Computed values

Within r2SCAN meta-GGA, PdSn₄ (space group Ccce) is found to have a highest phonon frequency of 157 cm-1, a mean phonon frequency of 98 cm-1, a Debye temperature of the mean phonon frequency of 188 K, a widest phonon gap of 0 cm-1, a zero point energy of 18.2 meV/atom and an isochoric specific heat at 298 K of 0.210 J/(g K). When it is measured, the Debye temperature is 206 K (orthorhombic Ccca, single crystal, calorimetric, low-temperature specific heat).
Within MS2, tetragonal ferrous telluride (space group P4/nmm) is found to have a volume of 22.5 Å³ per atom. Measurements on FeTe (P63/mmc) find a volume of 17.67 Å³/atom (diffraction).
Within DFT (PBEsol), Sr2NiCu (space group R3m) is found to have a lowest optical phonon at the zone centre (negative if imaginary) of 75.06 cm⁻¹, a resistivity from phonons at 300 K (in the basal plane) of 11.65 μΩ cm, a resistivity from phonons at 300 K (along c) of 13.05 μΩ cm, an electron-phonon coupling constant λ of 0.157 and an electrons' mean free path at 300 K of 14.50 nm.
Within HSE06 hybrid DFT, the (110) face of barium disilicate (space group Pnma) (O-terminated, with O and SiO beneath, from the bulk band edges) is found to have a surface ionization energy of 8.47 eV.
Within r²SCAN+rVV10, Nb4OTe9I4 (space group C2/c) is found to have a mean Bader charge (Nb) of 1.43 e, a mean Bader charge (O) of -1.31 e, a mean Bader charge (Te) of -0.27 e and a mean Bader charge (I) of -0.50 e.
Within HSE06 hybrid DFT, interstitial C in amorphous TiO2 (mean over sites) (remark: this method missed its lab check; a learned potential made the glass; only 2 of 6 sites gave a value) is found to have a vertical level above valence band (charge -1 to 0) of 2.41 eV and a vertical level below conduction band (charge -1 to 0) of 1.83 eV.
The (110) face of BaCu₂S₃SeSn (space group P1) (SeS-terminated, with Cu beneath, from the bulk band edges) was studied in HSE06 hybrid DFT, where its surface electron affinity equals 3.90 eV.
Within r²SCAN+rVV10, AgK₂NbS₄ (space group Fddd) (remark: has imaginary modes; without LO-TO splitting) is found to have a top optical phonon of 449 cm⁻¹.
Within r2SCAN meta-GGA, Al₃Cu₃Ti₂ (space group Pmmm) is found to have a mean interband ε2 from 800 to 2500 nm of 34.
Within r²SCAN+U, the (110) face of F₆K₂MoNa (space group Fm-3m) (terminated by 2 F, with K₂NaMoF₂ beneath, from the bulk band edges) is found to have a surface electron affinity of 1.47 eV.
Within r2SCAN meta-GGA, OPSmZn (space group R-3m) (remark: 4f levels left out) is found to have an energy above hull of 0.0 meV/atom and a density of 6.34 g/cm³.
Within r²SCAN+U, FeO₆Y₃ (space group Cmc2₁) is found to have a rms displacement at 298 K (O, a) of 0.080 Å, a rms displacement at 298 K (O, b) of 0.078 Å and a rms displacement at 298 K (O, c) of 0.075 Å.
Within r2SCAN meta-GGA, NaTl2InF6 (space group Fm-3m) is found to have a mean electron mass of 0.56 electron masses.
Neutral interstitial Se in AcBiK₂Se₄ (space group P2/m) (supercell size: 32 atoms) was studied in ωB97X, where its calculated widest gap near the Fermi level equals 6.516 eV and its calculated gap between filled and empty levels equals 6.516 eV.
Within HSE06 hybrid DFT, PtSi₂ (space group Fm-3m) is found to have a lowest optical phonon at the zone centre (negative if imaginary) of 262.2 cm⁻¹.
Hole-type charge carriers in Ba₃Se₇Th (space group Imm2) was studied in r²SCAN + spin-orbit coupling (remark: The undoped crystal's own electrons and holes change the coefficient by 10 μV/K or more up to 10¹⁹ per cm³ at 900 K, and the second set's often at heavier doping and lower temperature too. Those values hang on the gap, and on giving electrons and holes the same relaxation time. r2SCAN usually makes a gap too narrow. HSE06 gives these bands a gap of 1.72 eV), where its highest power factor over relaxation time (300 K) equals 10 ×10¹⁰ W/(m K² s), its highest power factor over relaxation time (600 K) equals 13 ×10¹⁰ W/(m K² s) and its highest power factor over relaxation time (900 K) equals 14 ×10¹⁰ W/(m K² s).